Formula, Symmetry, Case, experiment, Functional, Volume [Å3/atom]
KNaO, Cmcm, -, -, r²SCAN+rVV10, 18.1
BaHo2ZnO5, I4/mcm, -, BaHo2ZnO5 (Pnma): volume = 13.85 Å³/atom (diffraction), PBE, 13.7
Ca5Ge3, I4/mcm, -, volume = 27.69 Å³/atom (diffraction), r2SCAN, 27.4
LiTlSe2, I-42d, -, -, PET-OMAD-S (machine-learned potential), 26.8
MnFeO4, Cmcm, -, -, r²SCAN+U, 11.6
KMgBS3, P213, -, -, r2SCAN, 24.0
LaTiAl2O6, I-42m, under 1.5 GPa, -, MACE-MPA-0 (machine-learned potential), 10.2
Al4V2O11, P321, -, -, r²SCAN+U, 11.2
Ti2AlN, P63/mmc, -, -, PBEsol, 12.9
LiBaPb2MgF9, Cm, -, -, HSE06, 14.3
cuprite-type silver oxide, -, under 3 GPa, Ag2O (Pn-3m) at ambient pressure: volume = 17.98 Å³/atom (diffraction), PBEsol, 16.8
ZrIr3Pt2Al2, P4/mmm, -, -, r2SCAN, 14.8
MnICl, P-3m1, -, -, r²SCAN+U, 30.0
B2 MgAg, Pm-3m, +0.8% (110) biaxial strain, unstrained MgAg (Pm-3m): volume = 17.64 Å³/atom (diffraction), r2SCAN, 18.2
HgGaAlSe4, I-4, -, -, r²SCAN+rVV10, 25.3
HfNbC2, P4/mmm, -, -, PBEsol, 11.6